First-principles data

Calculations on TiTaSe (P4/nmm) with r²SCAN yield a ρ_calc of 8.91 g/cc, a decomposition energy (negative if stable) of 5 meV per atom, a crystal binding energy relative to isolated atoms of 5.91 eV per atom and a density of states at the Fermi level of 0.55 per eV per atom.

With r²SCAN, we obtain for MgNiPd2 (P4/mmm) an average imaginary part of the interband relative permittivity (800–2500 nm) of 59.

Calculations on Hf2Nb4In3C3 (C2/c) with r²SCAN yield a Hf 5d orbital occupancy per atom of 3.0, an occupied Hf 5d band centre relative to EF of -3.13 eV, a Nb 4d orbital occupancy per atom of 4.1, an occupied Nb 4d band centre relative to EF of -3.08 eV, an In 5s orbital occupancy per atom of 1.1 and an occupied In 5s band centre relative to EF of -5.93 eV.

With SevenNet-0 (machine-learned potential), we obtain for O6RuScSr2 (P4/mmm) a polycrystalline shear modulus in the Voigt-Reuss-Hill approximation of 60.95 GPa, an aggregate Young's modulus Y (VRH) of 158.1 GPa, an elastic constant C11 of 210.9 GPa, an elastic constant C12 of 82.53 GPa, an elastic constant C13 of 83.81 GPa and an elastic constant C33 of 248.9 GPa.

Calculations on F6NiRh (P312) with r²SCAN+U yield a minimum Rh–F interatomic distance of 1.92 Å and a minimum Ni–F interatomic distance of 2.00 Å.

Calculations on I4/mcm KN3(001) on I4/mmm Sr2TiO4(001) with r²SCAN+rVV10 with HSE06 band edges yield a valence band lineup (KN3 measured from Sr2TiO4) of -1.01 eV and a conduction band lineup (KN3 measured from Sr2TiO4) of 0.97 eV.

With HSE06, we obtain for As2Ca5Sb2 (Cmce) a calculated electronic band gap of 0.7 eV.

Calculations on gallium antimonate (Cmmm) with r²SCAN yield an atomic volume of 11 Å³/atom.

Calculations on TiNF (P3m1) with HSE06 yield a calculated minimum direct band gap of 4.37 eV.

With HSE06+SOC, we obtain for holes in Ca2Ti2SnO8 (C2/m) a Seebeck coefficient at 900 K and a carrier concentration of 1e+18 cm⁻³ of 870 μV K⁻¹, a Seebeck coefficient at 900 K and a carrier concentration of 1e+19 cm⁻³ of 672 μV K⁻¹, a Seebeck coefficient at 900 K and a carrier concentration of 1e+20 cm⁻³ of 473 μV K⁻¹ and a Seebeck coefficient at 900 K and a carrier concentration of 1e+21 cm⁻³ of 276 μV K⁻¹.

Calculations on melt-quenched amorphous Si0.684N0.316:H (21 at.% H, density 2.555 g/cm³) with r²SCAN+rVV10 (remark: a learned potential made the glass; this method failed its lab check; its conductivities tend to be low) yield a 600 K thermal conductivity by the Allen-Feldman (AF) method of 0.922 W m-1 K-1.

With r²SCAN+U, we obtain for KO8S2V (R-3) a minimum S–O interatomic distance of 1.45 Å, a minimum V–O interatomic distance of 2.01 Å and a minimum K–O interatomic distance of 2.89 Å.

Calculations on Fe4Ti2SiGe (P4/nmm) (2 + 2 superlattice) with GGA-PBEsol yield a heat of formation of -0.7 eV per atom.

With GGA-PBEsol, we obtain for CdNi4Sc (F-43m) (constrained to the ScMnNi4 lattice) a frequency of the lowest Γ-point optical mode (negative values denote imaginary frequencies) of 134.0 1/cm.

With GGA-PBEsol, we obtain for CrHf6Mn8V (I4/mmm) (remark: doubtful) an atomic volume of 14 Å³/atom.

Calculations on Sr2Sb2O7 (Imma) (start: HSE06) with G₀W₀@HSE06 with spin-orbit coupling yield a calculated electronic band gap of 4.5 eV. Experiment gives it a band gap of 4.3 eV (orthorhombic, powder, UV-vis diffuse reflectance).